{"compound": "YInSTe", "space_group": "R3m", "method": "HSE06", "mean atomic volume [Å³/atom]": 31}
{"compound": "NbMo2CrN2", "space_group": "P4mm", "system": "biaxial ε∥ = +1%, (001) plane", "method": "PBEsol", "mean atomic volume [Å³/atom]": 12}
{"compound": "CsRbCaClI3", "space_group": "Imm2", "method": "r2SCAN-L", "mean atomic volume [Å³/atom]": 44}
{"compound": "ordered Ga0.2In0.8N", "space_group": "I4/m", "method": "HSE06", "mean atomic volume [Å³/atom]": 12}
{"compound": "hcp In", "space_group": "P63/mmc", "observed": "In (I4/mmm): volume 26.02 Å³/atom (diffraction)", "method": "LDA", "mean atomic volume [Å³/atom]": 25}
{"compound": "NbVO5", "space_group": "Cc", "method": "r²SCAN", "mean atomic volume [Å³/atom]": 11}
{"compound": "H-type La2Si2O7", "system": "uniaxial [010] strain of +1.6%", "observed": "unstrained La2Si2O7 (P-1): volume 13.17 Å³/atom (diffraction)", "method": "r²SCAN", "mean atomic volume [Å³/atom]": 13}
{"compound": "MoRuCoAl", "space_group": "Pmmm", "method": "PBEsol", "mean atomic volume [Å³/atom]": 13}
{"compound": "Li4UO5", "space_group": "I4/m", "method": "r2SCAN+rVV10+SOC", "mean atomic volume [Å³/atom]": 10}
{"compound": "ordered Zr0.25Ti1.75N", "space_group": "Amm2", "system": "uniaxial [100] strain of +2.4%", "method": "GFN1-xTB (tight binding)", "mean atomic volume [Å³/atom]": 13}